First-principles data

Task: estimate the DFT (r2SCAN) result for scandium rhodium antimonide (Sc6RhSb2) (P-62m, No. 189).
Answer: Curie temperature 243 K, mean field temperature 321 K, Curie Weiss temperature 321 K and magnon bandwidth 230 meV

Q: What does DFT (r2SCAN) give for Ac3Ni2AlO9 (P-3m1)?
A: The Curie temperature is 394 K, the mean field temperature is 861 K, the Curie Weiss temperature is 861 K and the magnon bandwidth is 1040 meV.

In the lab, VO2 (P42/mnm) shows a Curie-Weiss temperature of -629 K (fit above the metal-insulator transition).
Q: What does r2SCAN+U give for vanadium oxide (VO2) (Pnma, No. 62)?
A: The Curie temperature is 161 K, the mean field temperature is 251 K, the Curie Weiss temperature is 251 K, the magnon bandwidth is 240 meV, the spin wave stiffness is 216 meV Å² and the exchange stiffness is 1.9 pJ/m.

Task: estimate the r2SCAN+U result for zinc chromium tin oxide (ZnCr2SnO6) (R3, No. 146).
Answer: Curie temperature 34 K, mean field temperature 51 K, Curie Weiss temperature 51 K, magnon bandwidth 20 meV, spin wave stiffness 17 meV Å² and exchange stiffness 0.39 pJ/m

Q: What does DFT (r2SCAN) give for cesium lithium manganese bromide (Cs3LiMn2Br9) (P-3m1, No. 164)?
A: The Curie temperature is 275 K, the mean field temperature is 470 K and the Curie Weiss temperature is 470 K.

Q: What does DFT (r2SCAN) give for BaCu(CO3)F2 (Pbcm)?
A: The Curie temperature is 4.6 K, the mean field temperature is 7.9 K, the Curie Weiss temperature is 7.9 K, the magnon bandwidth is 7.3 meV, the spin wave stiffness is 10 meV Å² and the exchange stiffness is 0.04 pJ/m.

Q: What does r2SCAN+U+rVV10 give for Tl2MnFeCl6 (C2/m)?
A: The Curie temperature is 132 K, the mean field temperature is 191 K, the Curie Weiss temperature is -220 K, the magnon bandwidth is 25 meV, the spin wave stiffness is 685 meV Å² and the exchange stiffness is 1.1 pJ/m.

Task: estimate the r2SCAN+U result for SrCr(PO4)2 (P-1, No. 2).
Answer: Curie temperature 4.6 K, mean field temperature 25 K, Curie Weiss temperature 25 K, magnon bandwidth 13 meV, spin wave stiffness 5.1 meV Å² and exchange stiffness 0.03 pJ/m

Q: What does DFT (r2SCAN) give for silver nickel platinum oxide (AgNiPtO4) (Imma, No. 74)?
A: The Curie temperature is 79 K, the mean field temperature is 100 K, the Curie Weiss temperature is 100 K and the magnon bandwidth is 81 meV.

Task: estimate the DFT (r2SCAN) result for the Hf-Fe-In compound Hf3Fe2In (P4/mmm, No. 123).
Answer: Curie temperature 494 K, mean field temperature 692 K and Curie Weiss temperature 692 K

Q: What does DFT (r2SCAN) give for chromium thorium selenide (CrThSe3) (Pnma, No. 62)?
A: The Curie temperature is 87 K, the mean field temperature is 130 K, the Curie Weiss temperature is 130 K, the magnon bandwidth is 38 meV, the spin wave stiffness is 52 meV Å² and the exchange stiffness is 0.70 pJ/m.

Task: estimate the DFT (r2SCAN) result for silver copper vanadium oxide (AgCu3V4O12) (Im-3, No. 204).
Answer: Curie temperature 294 K, mean field temperature 362 K and Curie Weiss temperature 362 K

Q: What does r2SCAN+U give for MnV(PO4)2(OH)2 (P-1)?
A: The Curie temperature is 34 K, the mean field temperature is 79 K, the Curie Weiss temperature is 50 K, the magnon bandwidth is 55 meV, the spin wave stiffness is 29 meV Å² and the exchange stiffness is 0.28 pJ/m.

Q: What does r2SCAN+U+rVV10 give for rubidium manganese iodide (Rb2MnI5) (I4mm, No. 107)?
A: The Curie temperature is 158 K, the mean field temperature is 202 K, the Curie Weiss temperature is 202 K, the magnon bandwidth is 48 meV, the spin wave stiffness is 262 meV Å² and the exchange stiffness is 1.2 pJ/m.

Q: What does r2SCAN+U give for NiMnIO6 (C2/c, No. 15)?
A: The Curie temperature is 130 K, the mean field temperature is 202 K, the Curie Weiss temperature is 190 K, the magnon bandwidth is 72 meV, the spin wave stiffness is 73 meV Å² and the exchange stiffness is 1.8 pJ/m.

Task: estimate the r2SCAN+U result for Sr2InMoO6 (P21/c).
Answer: Curie temperature 8.7 K, mean field temperature 11 K, Curie Weiss temperature 11 K, magnon bandwidth 11 meV, spin wave stiffness 30 meV Å² and exchange stiffness 0.09 pJ/m

Q: What does DFT (r2SCAN) give for potassium scandium chromium sulfide (K3ScCr2S6) (C2/m, No. 12)?
A: The Curie temperature is 23 K, the mean field temperature is 111 K, the Curie Weiss temperature is 111 K and the magnon bandwidth is 36 meV.

Q: What does DFT (r2SCAN) give for yttrium molybdenum chromium carbide (Y2MoCrC3) (Cm, No. 8)?
A: The Curie temperature is 213 K, the mean field temperature is 302 K, the Curie Weiss temperature is 302 K and the magnon bandwidth is 263 meV.

As measured, CdCr2Se4 (Fd-3m) has a Curie temperature of 129.5 K (spinel), a Curie-Weiss temperature of 210 K (spinel) and a spin stiffness of 33.5 meV Å² (from 0.35 to 5 K, from the magnons' heat capacity, on a polycrystal).
Q: What does DFT (r2SCAN) give for CdCr2Se4 spinel?
A: The Curie temperature is 169 K, the mean field temperature is 298 K, the Curie Weiss temperature is 298 K, the magnon bandwidth is 78 meV, the spin wave stiffness is 77 meV Å² and the exchange stiffness is 1.2 pJ/m.

Q: What does DFT (r2SCAN) give for VHO (F-43m, No. 216)?
A: The Curie temperature is 286 K, the mean field temperature is 358 K, the Curie Weiss temperature is 358 K, the magnon bandwidth is 129 meV, the spin wave stiffness is 165 meV Å² and the exchange stiffness is 5.3 pJ/m.

Task: estimate the DFT (r2SCAN) result for Pd7Pt (Fm-3m).
Answer: Curie temperature 324 K, mean field temperature 398 K, Curie Weiss temperature 397 K and magnon bandwidth 781 meV

Task: estimate the r2SCAN+U result for CrSnGeO6 (P42nm, No. 102).
Answer: Curie temperature 11 K, mean field temperature 18 K, Curie Weiss temperature 18 K, magnon bandwidth 14 meV, spin wave stiffness 8.4 meV Å² and exchange stiffness 0.07 pJ/m

Q: What does DFT (r2SCAN) give for bismuth chromium titanium oxide (BiCr2TiO8) (Cmmm, No. 65)?
A: The Curie temperature is 224 K, the mean field temperature is 405 K, the Curie Weiss temperature is 405 K and the magnon bandwidth is 152 meV.

Q: What does DFT (r2SCAN) give for the Nb-Cr-Ru compound Nb5Cr4Ru (P4/mmm, No. 123)?
A: The Curie temperature is 407 K and the mean field temperature is 547 K.